- KTlO2 (α-NaFeO2 type, R-3m, hexagonal axes, 12 atoms per cell): volume of the unit cell (experimental) 186.5 Å³
- Cs3Cu8Se6 (C2/m, 34 atoms per cell, diffraction): volume of the unit cell (experimental) 781.2 Å³
- LaNi2 (MgCu2 type, Fd-3m, 24 atoms per cell): volume of the unit cell (experimental) 403.1 Å³
- Cu3SbSe3 (Pnma, 28 atoms per cell, diffraction): volume of the unit cell (experimental) 579.6 Å³
- ThCo (Cmcm, Z = 4, diffraction): volume of the unit cell (experimental) 169.3 Å³
- Ni4N (cubic, Fe4N type, Pm-3m, 5 atoms per cell): volume of the unit cell (experimental) 51.48 Å³
- Bi2Sr2CaCu2O8 (I4/mmm, Z = 2): volume of the unit cell (experimental) 444.8 Å³
- Rh2FeSn (tetragonally distorted Heusler, I4/mmm, 8 atoms per cell, 293 K): volume of the unit cell (experimental) 119 Å³
- UBe13 (Fm-3c, 112 atoms per cell, powder, 298 K, annealed 5 days at 950 C, X-ray diffraction): volume of the unit cell (experimental) 1078 Å³
- SrFeAsF (ZrCuSiAs type, P4/nmm, Z = 2, 298 K, powder XRD): volume of the unit cell (experimental) 143.5 Å³
- GeO2 (rutile, P42/mnm, Z = 2): volume of the unit cell (experimental) 55.22 Å³
- NaMgF3 (Pnma, 20 atoms per cell, 293 K, powder X-ray diffraction): volume of the unit cell (experimental) 225.5 Å³
- CuH7C4SN2Cl (P21/c, Z = 4, 296 K, diffraction): volume of the unit cell (experimental) 753.6 Å³
- EuGa2Al2 (I4/mmm, 10 atoms per cell, single crystal, 85 K, synchrotron single-crystal X-ray diffraction): volume of the unit cell (experimental) 205.8 Å³
- KMgH3N2 (Pnma, Z = 4, 298 K, diffraction): volume of the unit cell (experimental) 338.7 Å³
- InBi (tetragonal, P4/nmm, 4 atoms per cell): volume of the unit cell (experimental) 120.3 Å³
- MgSc2S4 (Fd-3m, 56 atoms per cell, diffraction): volume of the unit cell (experimental) 1200 Å³
- AlPO4 (α-quartz structure, P3121, 18 atoms per cell, 373 K, diffraction): volume of the unit cell (experimental) 232.3 Å³
- Re3B (Cmcm, 16 atoms per cell, diffraction): volume of the unit cell (experimental) 195.3 Å³
- ReSi2 (tetragonal, MoSi2 type, I4/mmm, Z = 2): volume of the unit cell (experimental) 75.13 Å³
- Sr2CoSi2O7 (P-421m, Z = 2, 295 K): volume of the unit cell (experimental) 332.7 Å³
- UHg2 (P6/mmm, Z = 1, diffraction): volume of the unit cell (experimental) 69.65 Å³
- V2NiTe2O10 (P-1, Z = 1, 293 K, diffraction): volume of the unit cell (experimental) 178.8 Å³
- YbMn2Ge2 (CeAl2Ga2 type, I4/mmm, Z = 2): volume of the unit cell (experimental) 179.8 Å³
- Ag2ZnGaF7 (Imma, Z = 4, powder): volume of the unit cell (experimental) 579.4 Å³
- BaCo2V2O8 (I41/acd, 104 atoms per cell): volume of the unit cell (experimental) 1303 Å³
- EuBa2Cu3O6 (tetragonal, P4/mmm, 12 atoms per cell, oxygen-deficient): volume of the unit cell (experimental) 178.1 Å³
- YbPO4 (tetragonal, I41/amd, Z = 4): volume of the unit cell (experimental) 277.2 Å³
- GaMo3 (Pm-3n, 8 atoms per cell, 2 K, diffraction): volume of the unit cell (experimental) 120.4 Å³
- PrMg (Pm-3m, 2 atoms per cell, diffraction): volume of the unit cell (experimental) 58.41 Å³
- ZnH24C6SN6O4 (P-3, 84 atoms per cell, 110 K, diffraction): volume of the unit cell (experimental) 663.5 Å³
- Na (bcc, Im-3m, 2 atoms per cell): volume of the unit cell (experimental) 75.69 Å³